First-principles data

Task: estimate the DFT-r2SCAN result for Lu3Ni2B2C3 (I4/mmm, no. 139).
Answer: mass density 9.61 g/cm^3, signed distance to the hull of all other phases (positive above) 51 meV/atom, crystal binding energy relative to isolated atoms 6.33 eV atom⁻¹ and D(EF) 0.22 per eV per atom

Q: What does DFT-PBEsol give for BaSiF6 (R-3m) (remark: without LO-TO splitting)?
A: The maximum zone-center phonon frequency (no LO-TO splitting) is 709 1/cm.

In experiments on PbS (Fm-3m) at ambient pressure, the volume is 25.91 Å³/atom (150 K, diffraction).
Q: What does PET-OMAD-S (machine-learned potential) give for galena (lead sulfide) (Fm-3m, no. 225) (at 4 GPa)?
A: The average volume per atom is 24.1 Å^3/atom.

Q: What does DFT-r2SCAN give for GeNb2O6 (Cc, no. 9)?
A: The heat of formation is -2.53 eV atom⁻¹.

When NaIO4 (I41/a) is measured, the formation enthalpy is -429.3 kJ/mol, or -0.7416 eV/atom (298.15 K).
Q: What does DFT-r2SCAN give for sodium periodate (P2_1/c, no. 14)?
A: The heat of formation is -0.63 eV atom⁻¹.

Q: What does drift-diffusion with HSE06 capture coefficients and radiative matrix elements give for the Ba-doped Ga20In16N36 layer with a thickness of 10 nm?
A: The log10 of the internal quantum efficiency (IQE) at 10 A/cm² is -1.66 %.

Task: estimate the DFT-r2SCAN result for a cadmium dopant on a zinc site in C15 ZrZn2 (1 in 16).
Answer: substitutional energy 0.61 eV

Q: What does DFT-r2SCAN give for RbMgPt4 (Cmmm, no. 65)?
A: The heat of formation is -0.31 eV atom⁻¹.

Task: estimate the DFT-r2SCAN result for NaMg2In4 (P4/mmm, no. 123).
Answer: net spin moment 0.00 μ_B/atom

Q: What does vdW-DF2 give for a sheet of MoO3-II (P21/m) (1 layer)?
A: The energy of cleavage is 0.39 J/m^2.

Q: What does DFT-r2SCAN give for Mg5Au6Sn9 (R3m, no. 160)?
A: The mass density is 8.17 g/cm^3, the crystal binding energy relative to isolated atoms is 3.26 eV atom⁻¹ and the D(EF) is 0.321 per eV per atom.

Task: estimate the DFT-HSE06 result for KLaTe2 (R-3m, no. 166).
Answer: computed smallest direct gap 2.81 eV

Experiment gives CdS (P63mc) a Young's modulus of 45 GPa, a Poisson's ratio of 0.38 and a longitudinal speed of sound of 4.5 km/s (single crystal, 300 K, piezoelectrically active mode). Experiment gives CdS (hexagonal, P63mc) a shear modulus of 15 GPa (polycrystal, 293 K).
Q: What does DFT-PBEsol give for zinc-blende CdS (F-43m)?
A: The polycrystalline shear modulus in the Voigt-Reuss-Hill approximation is 17.51 GPa, the Young's modulus (Voigt–Reuss–Hill average) is 47.95 GPa, the energy difference ΔE with respect to the wurtzite phase is 1.48 meV/atom, the Hill-averaged Poisson ratio is 0.369 and the isotropic aggregate VP is 4.185 km/s.

Task: estimate the DFT-HSE06 result for kyawthuite (BiSbO4) (C2/c).
Answer: computed smallest direct gap 4.40 eV, computed electronic band gap Eg with SOC included 4.07 eV, mass density 8.26 g/cm^3 and signed distance to the hull of all other phases (positive above) -68 meV/atom

Q: What does rev-vdW-DF2 give for RbNaBaH4 (I4mm)?
A: The computed energy band gap is 3.28 eV.

Task: estimate the DFT-r2SCAN result for BaCu4O3 (I-4).
Answer: mass density 5.62 g/cm^3, signed distance to the hull of all other phases (positive above) 69 meV/atom and crystal binding energy relative to isolated atoms 4.32 eV atom⁻¹

Q: What does DFT-PBE give for NbW2 (P-3m1, no. 164)?
A: The density of states within about 0.2 eV of the Fermi energy is 0.442 states/eV per atom and the average vF is 8.060 10⁵ m/s.

Task: estimate the DFT-r2SCAN result for Ni3CdH (Pm-3m).
Answer: computed energy band gap 0.00 eV

Q: What does r2SCAN+rVV10 give for cobalt carbodiimide (P6_3/mmc, no. 194)?
A: The computed smallest direct gap is 1.06 eV.

Q: What does DD-r2SCANH with spin-orbit coupling give for sodium tantalate (R3m, no. 160)?
A: The excess of the smallest direct bandgap over the fundamental bandgap at the DD-r2SCANH level is 0.74 eV.

Q: What does DFT-PBEsol give for Mg2Ti2C (P-3m1, no. 164)?
A: The electron-phonon resistivity at 300 K along the direction of highest conductivity is 12.96 μΩ cm, the resistivity anisotropy ρ_max/ρ_min is 3.25, the resistivity due to phonon scattering at 77 K, calculated with Ziman's formula is 1.60 μΩ cm, the relative temperature coefficient of the electron-phonon resistivity, d(ln ρ)/dT, at 300 K is 0.41 % per K, the τ_Drude(300 K) is 22.0 fs and the plasma frequency (PBEsol) is 3.63 eV.

Q: What does GW (G0W0 from PBE) give for potassium peroxide (P6_3/mmc, no. 194)?
A: The computed direct gap Eg,dir is 5.102 eV.

Task: estimate the DFT-r2SCAN result for BiMnS2Cl (Pnma, no. 62).
Answer: maximum on-site magnetic moment 4.34 μB, magnetic polarization J 0.00 T and E(lowest non-FM order) − E(FM) -27 meV per magnetic atom

Q: What does DFT-r2SCAN give for GeSiO4 (P-42_1m, no. 113)?
A: The electron DOS mass is 0.54 mₑ, the electron effective mass in the lightest direction is 0.53 mₑ, the maximum directional electron effective mass is 0.57 mₑ, the energy of the next band above the CBM at the same k-point, relative to the CBM is 2.07 eV, the hole DOS mass is 6.01 mₑ and the smallest principal effective mass of holes is 2.73 mₑ.